Calculated properties

compound, space group, case, method, remark, result, measured
Sb14B19N19Te14S7, P3, -, diffusion Monte Carlo on cohesion (with LDA's fixed nodes), -, DMC cohesive energy 4.82 eV/atom, -
Mg3La4Ag, P4/mmm, "neutral La vacancy (8-fold site), 32-atom cell, from the pure elements", DFT-LDA, doubtful: it includes the strain energy of another functional's geometry, E_form 1.77 eV, -
Ba2Cu2P2Te2O13, C2/c, "copper–tellurium anti-site defect pair, charge: 0", DFT (r2SCAN), -, formation energy of a pair of neighbouring anti-site defects 2.70 eV, -
aluminum nitride, -, -, LAK, without LO-TO splitting, highest phonon wavenumber at q = 0 (without LO–TO splitting) 752 cm^-1, "AlN (F-43m): highest zone-centre phonon = 646 cm⁻¹ (film, infrared spectroscopic ellipsometry)"
bismuth copper telluride BiCu2Te3, Cc, -, r2SCAN+rVV10, -, unscreened plasma frequency 2.58 eV; root-mean-square Fermi velocity 3.46 ×10⁵ m/s; figure of merit ρ_0λ 28.3 ×10⁻¹⁶ Ω m²; minimum plasma frequency 2.42 eV; maximum plasma energy ħω_p 2.69 eV; ρ_0λ along the best axis 26.3 ×10⁻¹⁶ Ω m², -
BaMg3GeN4, Cm, calculated at 600 K, DFT (r2SCAN), -, "intragrain lattice thermal conductivity along a for a grain size of 100 nm 2.1 W/m·K; single-grain lattice thermal conductivity κ_l (b axis, 100 nm grain) 4.0 W/m·K; c-axis lattice thermal conductivity of a single 100 nm grain 2.1 W/m·K", -
perovskite barium zirconium sulfide, -, -, PBE0, -, enthalpy of formation -2.06 eV/atom, -
alpha-rubidium azide, -, p-type transport, HSE06+SOC, -, "S (300 K, doping 1e+18 cm⁻³) 632 μV/K; S (300 K, doping 1e+19 cm⁻³) 435 μV/K; S (300 K, doping 1e+20 cm⁻³) 245 μV/K; S (300 K, doping 1e+21 cm⁻³) 104 μV/K", -